DFT results

[r²SCAN+rVV10] La6As5Se (C2/m) (remark: metallic, and in good metals electrons carry most of the heat): bulk over shear modulus = 1.65, longitudinal sound speed = 4.65 km/s, transverse sound speed = 2.69 km/s, mean sound speed = 2.99 km/s, Debye temperature = 289 K, minimum lattice thermal conductivity = 0.59 W/(m K)
[HSE] RhPt2Ga2(0001) (P-3m1), 10.4 Å film (remark: doubtful: it includes the strain energy of another functional's geometry): surface energy = 1.41 J/m²
[r²SCAN with HSE06 band edges] Sr4AlNbO8 (P21/c), N substituting for O, site 4e at 0.05 0.71 0.87, in the growth that favours it most: formation energy with Fermi level at valence band top (charge +2) = -1.19 eV, formation energy with Fermi level at valence band top (charge +1) = 0.44 eV, formation energy with Fermi level at valence band top (charge 0) = 2.02 eV, formation energy with Fermi level at valence band top (charge -1) = 3.81 eV
[r²SCAN with spin-orbit coupling] MgGa2As2Te2S2 (P-3m1): inversion energy by r2SCAN (negative if inverted) = -0.13 eV
[vdW-DF2] Tl6SI4 (P4/mnc): lattice constant a = 9.719 Å, lattice constant c = 10.126 Å; vs measured: a = 9.176, c = 9.588 Å (293 K, diffraction)
[PET-OMAD-S (machine-learned potential)] Be4IrTl (F-43m): formation energy = 0.00 eV per atom
[Boltzmann equation in r²SCAN+rVV10] RhTe6Cl3 (R-3c): share of the lattice thermal conductivity that is tunnelling between modes at 300 K by the Boltzmann equation in r2SCAN = 9.00 %, ratio of the best direction's lattice thermal conductivity to the worst's at 300 K by the Boltzmann equation in r2SCAN = 4.28, lattice thermal conductivity in its worst direction at 300 K by the Boltzmann equation in r2SCAN = 0.69 W/(m K), mean width of the phonons, as a share of their frequency, at 300 K by the Boltzmann equation in r2SCAN = 2.60 %, mean lattice thermal conductivity at 300 K by the Boltzmann equation in r2SCAN = 1.44 W/(m K)
[Hartree-Fock] CdGePAs (Pc) (remark: doubtful: it includes the strain energy of another functional's geometry): energy relative to the Cc order = 1.113 meV/atom
[r²SCAN] Bi2MgHfO6 (R3): energy above hull = 39 meV/atom, cohesive energy = 5.31 eV/atom, density = 8.78 g/cm³, formation energy with spin-orbit coupling = -2.244 eV/atom
[r²SCAN] Ca3MgZn3 (P21/m): mean Bader basin volume (Ca) = 21.5 Å³, mean Bader basin volume (Mg) = 11.1 Å³, mean Bader basin volume (Zn) = 38.3 Å³
[GGA-PBEsol] VTaRh6 (P4/mmm): bulk modulus = 290 GPa
[r²SCAN + SOC] TiVNi6 (P-6m2): orbital moments (spins along c, V) = -0.016 μB